Computed values

r2SCAN+rVV10 gives AsTeSe glass (atomic ratio As:Te:Se = 40:17:43) (remark: a learned potential made the glass) a phonon contribution to the entropy at room temperature of 5.23 k_B per atom and a ZPVE of 24.5 meV/atom.

r2SCAN+rVV10 predicts that RbNp2S6 (space group Immm) has a distance to the convex hull of 0.0 meV/atom, a cohesive energy per atom of 4.80 eV atom⁻¹, a N(EF) of 0.49 per eV per atom, a band-structure Sommerfeld coefficient γ_band of 10.44 mJ/(mol K²), a ρ_calc of 5.48 g/cc and a heat of formation with spin-orbit effects included of -1.519 eV atom⁻¹.

r2SCAN+U predicts that Al2PuAmO6 (space group I-42m) has a distance to the convex hull of 8 meV/atom, a N(EF) of 0.18 per eV per atom, a band-structure Sommerfeld coefficient γ_band of 4.3 mJ/(mol K²), a ρ_calc of 10.01 g/cc and a D(EF) with spin-orbit interaction of 0.21 per eV per atom.

r2SCAN gives AlAu4Sn (space group C2/m) a distance to the convex hull of 69 meV/atom, a cohesive energy per atom of 3.57 eV atom⁻¹, a N(EF) of 0.27 per eV per atom, a band-structure Sommerfeld coefficient γ_band of 3.90 mJ/(mol K²), a ρ_calc of 13.99 g/cc and a heat of formation with spin-orbit effects included of -0.149 eV atom⁻¹.

PBEsol+DMFT gives L12 Ni3Sn (space group Pm-3m) an electronic specific heat coefficient of 9.072 mJ/(mol K²). In experiments on Ni3Sn (P63/mmc), the Sommerfeld coefficient is 9 mJ/(mol K²) (from the heat capacity, on a polycrystal).

PBEsol predicts that GeHfO3 (space group P21/m) has a lowest optical phonon frequency at Γ (imaginary shown as negative) of 72.83 cm^-1, an ε∞ (isotropic average) of 5.373, a direction-averaged CLTE at room temperature of 9.927 ppm/K, a Gruneisen gamma at room temperature of 1.144, an isobaric heat capacity at room temperature of 100.05 J/(mol K) and a S(298.15 K) of 108.50 J/(mol K).

r2SCAN predicts that C15 Co2Hf (space group Fd-3m) has a constant-volume heat capacity (Cv, 50 K) of 18.6 J/(mol K), a constant-volume heat capacity (Cv, 100 K) of 44.4 J/(mol K), a constant-volume heat capacity (Cv, 200 K) of 64.2 J/(mol K), a constant-volume heat capacity (Cv, 298 K) of 69.6 J/(mol K), a constant-volume heat capacity (Cv, 600 K) of 73.5 J/(mol K) and a constant-volume heat capacity (Cv, 1000 K) of 74.4 J/(mol K).

r2SCAN gives Sc2Se (space group Cmcm) a distance to the convex hull of 59 meV/atom, a cohesive energy per atom of 4.69 eV atom⁻¹, a N(EF) of 0.74 per eV per atom, a band-structure Sommerfeld coefficient γ_band of 5.22 mJ/(mol K²) and a ρ_calc of 4.15 g/cc.

r2SCAN+rVV10 gives Sn5GeTe7 (space group C2/m) a distance to the convex hull of 38 meV/atom, a cohesive energy per atom of 3.19 eV atom⁻¹, a N(EF) of 0.45 per eV per atom, a band-structure Sommerfeld coefficient γ_band of 13.9 mJ/(mol K²), a ρ_calc of 6.31 g/cc and a heat of formation with spin-orbit effects included of -0.191 eV atom⁻¹.

r2SCAN gives GeNiSr (space group Pnma) a distance to the convex hull of 0.0 meV/atom, a cohesive energy per atom of 3.99 eV atom⁻¹, a N(EF) of 0.54 per eV per atom, a band-structure Sommerfeld coefficient γ_band of 3.78 mJ/(mol K²) and a ρ_calc of 5.38 g/cc.

r2SCAN gives FeMnZn4 (space group P4/mmm) a distance to the convex hull of 43 meV/atom, a cohesive energy per atom of 2.33 eV atom⁻¹, a N(EF) of 0.52 per eV per atom, a band-structure Sommerfeld coefficient γ_band of 7.32 mJ/(mol K²) and a ρ_calc of 7.60 g/cc.

self-consistent phonons (a learned potential corrected by r2SCAN+rVV10, on DFT's structure as the potential relaxed it when warm) predicts that Mg5Pd5Sb (space group P3m1) (temperature: 300) has a vibrational entropy at room temperature from SCPH with an r2SCAN-corrected machine-learning potential of 364 J/(mol K), a dynamical stabilization temperature (SCPH, r2SCAN-corrected potential) of 0.0 K and an anharmonicity score at room temperature for classical nuclei from SCPH with an r²SCAN-corrected ML potential of 0.21.

PET-OMAD-S (machine-learned potential) predicts that Ni3O4Pd (space group Fmmm) has a direction-averaged CLTE at room temperature of 5.300 ppm/K, a Gruneisen gamma at room temperature of 0.938, an isobaric heat capacity at room temperature of 148.72 J/(mol K) and a S(298.15 K) of 139.04 J/(mol K).

r2SCAN gives CaScSe2 (space group P4/mmm) a lowest optical phonon frequency at Γ (imaginary shown as negative) of 94.56 cm^-1, a direction-averaged CLTE at room temperature of 15.55 ppm/K, an in-plane (⊥ c) coefficient of linear thermal expansion at room temperature of 15.68 ppm/K, a linear thermal expansion coefficient parallel to the c axis at room temperature of 15.28 ppm/K, a Gruneisen gamma at room temperature of 1.804 and an isobaric heat capacity at room temperature of 98.20 J/(mol K).

r2SCAN predicts that Fe3Sn2 with Pt on 6 of 12 Fe sites (remark: it fails the test of stability) has a relative formation volume of -4.54 %, a formation energy (E_form) of -0.244 eV/atom and a formation energy relative to competing phases of 0.19 eV/atom.

PBEsol+DMFT predicts that GePRu2Sc (space group I4mm) has an electronic specific heat coefficient of 4.305 mJ/(mol K²).